Experiment gives RhSbSe (pyrite-type derivative) a density of 8.56 g/cm³ (298 K, ordered, X-ray density). At the r2SCAN+D4 level, RhSbSe (space group #29) shows a volumetric mass density of 8.46 g/cm3 and an energy relative to the most stable decomposition products of -135 meV atom⁻¹.
According to r²SCAN, Au2Ba2SiAs (space group #187) has a net magnetic moment μ of 0.00 μB per atom.
At the PBEsol level, Al3W2 (space group #139) shows an elastic stiffness constant C33 of 286.5 GPa, an elastic stiffness constant C44 of 108.1 GPa, a free-carrier plasma energy averaged over all directions of 4.529 eV, an intraband plasma frequency ω_p (E ∥ ab) of 4.758 eV, a bare c-axis plasma frequency ω_p,c of 4.031 eV and an orientationally averaged ρλ figure of merit of 12.19 10⁻¹⁶ Ω m².
At the r²SCAN level, Tl2LiCsF6 (space group #216) shows an atomic volume of 16.1 Å³ per atom.
At the r2SCAN+rVV10 level, La2RbBr5 (space group #140) shows an energy relative to the most stable decomposition products of 46 meV atom⁻¹.
At the WC level, Al2PAs (space group P-4m2) (+2% biaxial strain in the (001) plane) (remark: doubtful) shows an effective mass of electrons of 0.28 m_e.
According to r²SCAN, Ru2TcY3 (space group #164) has a site magnetic moment (max.) of 0.63 Bohr magnetons, a saturation magnetisation μ_0M_s of 0.09 T, a Fermi-level spin polarization magnitude of 39 % and a lowest energy among non-FM spin configurations, referenced to FM of 9 meV per magnetic atom.
According to r²SCAN, Mn2Ge (space group #194) has a site magnetic moment (max.) of 3.69 Bohr magnetons, a saturation magnetisation μ_0M_s of 0.00 T, a Fermi-level spin polarization magnitude of 0.0 % and a lowest energy among non-FM spin configurations, referenced to FM of -58 meV per magnetic atom.
At the r2SCAN with spin-orbit coupling level, CrSrSb (space group #129) (spins: c) shows an E_inv (r2SCAN, negative for inverted bands) of 0.22 eV.
According to DD-r2SCANH, Nd3CuSnS7 (space group P63) (remark: 4f levels left out) has a calculated VBM–CBM gap of 2.95 eV.
In the lab, Pt2La (Fd-3m) shows a superconducting temperature of 0.46 K. According to anisotropic Eliashberg theory in r2SCAN, C15 Pt2La has a r2SCAN superconducting critical temperature from the anisotropic Eliashberg equations of 0.0 K.
At the a calculation of effective masses (r2SCAN on HSE06's structure, without spin-orbit coupling) level, Rb2AgPdCl5 (space group Cmmm) (remark: or more) shows an electron effective mass in the heaviest direction of 50 m_e, a largest principal effective mass of holes of 50 m_e and a highest conduction- or valence-band effective mass m* in any direction with the r2SCAN functional of 50 m_e.